r2SCAN predicts that Ba4Zn3Ga in Pmm2 has a PDOS(EF) of barium 5d orbitals per eV per atom of Ba of 0.93, a PDOS(EF) of zinc 3d orbitals per eV per atom of Zn of 0.006, a PDOS(EF) of gallium 4s orbitals per eV per atom of Ga of 0.009 and a PDOS(EF) of gallium 4p orbitals per eV per atom of Ga of 0.33.
DD-r2SCANH with spin-orbit coupling predicts that LaO₄V in P2₁/c (r2SCAN-optimized structure) has a calculated band gap of 6.10 eV. When LaO4V (P21/c) is measured, the optical gap is 3.4 eV (roughly, from a Tauc plot that assumes an indirect gap, at room temperature, by diffuse reflectance, on a polycrystal).
r2SCAN+rVV10 with HSE06 band edges predicts that Cmc21 Ag5SbS4(010) on Pnma CsPbBr3(010) has a valence band offset of the film with respect to the substrate of -0.0163 eV and a conduction band offset of the film with respect to the substrate of -0.203 eV.
r2SCAN+rVV10 gives a-GaInSnOx (Ga:In:Sn = 36:33:31) (remark: a learned potential made the glass) an average Born effective charge of Ga of 3.01 e, an average Born effective charge of In of 3.32 e, an average Born effective charge of O of -2.07 e and an average Born effective charge of Sn of 4.00 e.
r2SCAN+rVV10 predicts that GeI₂La₂ in P3̄m1 has an rms atomic displacement of lanthanum per Cartesian direction at 0 K of 0.037 angstrom, an rms atomic displacement of germanium per Cartesian direction at 0 K of 0.044 angstrom and an rms atomic displacement of iodine per Cartesian direction at 0 K of 0.045 angstrom.
r2SCAN gives 4H-Ge(0001) (top layer Ge, then Ge, pattern: 2 of 2 that end so, from the bulk band edges) a valence band maximum below the vacuum level of 4.78 eV. When Ge (Fd-3m) is measured, the surface ionisation energy is 4.8 eV (vacuum-cleaved surface).
HSE06+BSE predicts that BaCaHN in P6₃mc has an electron–hole binding energy of the lowest direct excitonic state of 0.445 eV, an energy of the lowest optically active exciton of 2.373 eV and a threshold energy for strong absorption (10 per micrometer) of 2.282 eV.
r2SCAN predicts that Ba₃IrO₉Ru₂(101̄1) in R3̄m (top layer a half layer of BaO, then Ba) has a work function Φ of 2.90 eV.
r2SCAN predicts that Ge₂Si₃ in R3m (remark: without LO-TO splitting) has a maximum zone-center phonon frequency (no LO-TO splitting) of 492 cm^-1.
rev-vdW-DF2 predicts that CuNb2Se6 in C2/m has an average DOS within approximately ±0.2 eV of the Fermi level of 0.369 states/eV per atom.
PBEsol predicts that alpha-O₄SnW (+0.5% (001) biaxial strain) has a frequency of the lowest Γ-point optical mode (negative values denote imaginary frequencies) of 27.79 cm^-1.
r2SCAN gives Ag₂BiGa₂ in I4/mmm a Vzz at the Bi nucleus of -9.10 ×10²¹ V/m², a η of the EFG at Bi of 0.00, a Bi quadrupolar coupling constant CQ (absolute value) of 92.8 MHz and a position of the highest-frequency peak in the bismuth NQR spectrum of 15.5 MHz.
r2SCAN gives SnTi₅ in P6̄2m a spectral width of the hyperbolic regime of 0.00 eV and an average interband contribution to Im(ε) in the 800–2500 nm range of 39.
r2SCAN predicts that B₆ReY₂ in Pbam has an unscreened free-electron (Drude) plasma energy of 2.33 eV, a minimum principal-axis bare plasma energy ħω_p,min of 1.26 eV, a lowest plasmon excitation energy of 18.97 eV, a solar absorptance αs (opaque) of 57 %, a luminous transmittance T_lum for a 10 nm thin film of 32 % and a spectral width of the hyperbolic regime of 0.00 eV.
r2SCAN with HSE06 band edges gives Li on Mg's site in MgZn3S4 in I-42m (in the growth that favours it most) an energy of defect formation with the Fermi level at the gap centre of -0.12 eV.
r2SCAN gives MnNb₂Rh₃ in Cmmm a plasma frequency ωp of 4.80 eV, an rms Fermi velocity ⟨v_F²⟩^(1/2) of 4.97 ×10⁵ m/s, an interconnect figure of merit ρλ of 11.4 ×10⁻¹⁶ Ω m², a lowest plasma frequency ωp of 4.23 eV, a maximum Drude plasma frequency of 5.23 eV and a ρ × λ (best axis) of 9.59 ×10⁻¹⁶ Ω m².
HSE06 + SOC predicts that CB electrons in Ag(C₄H₄N₂)(NO₂) in C2/c has a maximum power factor per unit relaxation time (PF/τ) for Seebeck magnitudes ≥ 100 μV/K at room temperature of 4.8 ×10¹⁰ W/(m K² s).
r2SCAN+rVV10 gives Pd₃B (010) grown on GaPO₄ (101̄0) (remark: this method failed a lab check: work of separation) a work of separation (WoS) of 0.991 J/m2.
r2SCAN+rVV10 gives C13H21NO3 in P21 a n(C 2p) per atom summed over filled states of 2.8, a band center ε_2p − E_VBM of occupied C states of -4.89 eV, a n(H 1s) per atom summed over filled states of 0.7, a band center ε_1s − E_VBM of occupied H states of -4.89 eV, a n(O 2p) per atom summed over filled states of 4.5 and a band center ε_2p − E_VBM of occupied O states of -3.80 eV.
r2SCAN predicts that La₂PdPt₃Sn₄ in P4̄m2 has a DOS at EF with SOC of 0.51 per eV per atom.
r2SCAN gives B₂LaO₆Sr in C2/c a maximum local spin magnetic moment μ_spin within a sphere of 0.15 μB and a total energy of the lowest non-AM ordering minus that of the lowest AM ordering of -6.7 meV per magnetic atom.
r2SCAN+rVV10 predicts that C₈H₆ClNO in P2₁/c has a hole effective mass mh* at 2° from [100] of 1.6 m_e and an effective hole mass along a direction tilted 2° from the normal to the a–b plane of 18 m_e.
r2SCAN gives YMg8Zn4 in I4/mmm an unscreened free-electron (Drude) plasma energy of 4.79 eV, a minimum principal-axis bare plasma energy ħω_p,min of 4.14 eV, a lowest plasmon excitation energy of 11.82 eV, a Q_LSP (−ε′/ε″) at 633 nm of 0.80, a solar absorptance αs (opaque) of 25 % and a luminous transmittance T_lum for a 10 nm thin film of 15 %.
PBEsol gives GeSc₂Te in P6₃/mmc a stiffness matrix element C33 of 126.1 GPa, a stiffness matrix element C44 of 65.50 GPa, a Poisson's ratio (Voigt–Reuss–Hill average) of 0.258, a polycrystalline longitudinal sound velocity of 4.991 km/s, a transverse elastic wave velocity in the polycrystal of 2.852 km/s and a ΘD (elastic) of 334.4 K.
r2SCAN+U gives C₂MnO₆Sr in R3̄ an elastic stiffness C11 of 167 GPa, an elastic stiffness C12 of 75.2 GPa, an elastic stiffness C13 of 62.4 GPa, an elastic stiffness C33 of 90.1 GPa, an elastic stiffness C44 of 30.2 GPa and an elastic stiffness C14 of 17.5 GPa.
r2SCAN gives Al₃PdSi₂Zr₃ in P6̄2m a saturation magnetization of 0.038 T and a DOS spin polarization at EF of -11 %.
r2SCAN predicts that Ta4W5 in P-3m1 has a L* of 79, a CIELAB red-green coordinate a* of 1, a CIELAB yellow-blue coordinate b* of 3 and a chroma in the CIE L*a*b* colour space of 3.
r2SCAN gives CaTi(SO4)3 in R3c an average QTAIM charge of Ca of 1.71 e, an average QTAIM charge of Ti of 2.45 e, an average QTAIM charge of S of 4.13 e and an average QTAIM charge of O of -1.38 e.
derived from displacements and Berry phases for the dielectric response (r2SCAN+U) gives CaF₅Ti in C2/c a frequency of the softest polar mode of 115 cm^-1.
PBEsol predicts that Ta3Mn5Co3Zn in P3m1 has a total magnetic moment per atom of 0.10 μB per atom.
r2SCAN predicts that Na₄O₅Se in P1̄ has an average QTAIM charge of Na of 0.87 e, an average QTAIM charge of Se of 2.77 e and an average QTAIM charge of O of -1.25 e.
HISS predicts that As₂Os₃ in P3̄m1 ([0001]–[112̄0] shear strain: +4.5%) has a calculated band gap of 0.00 eV.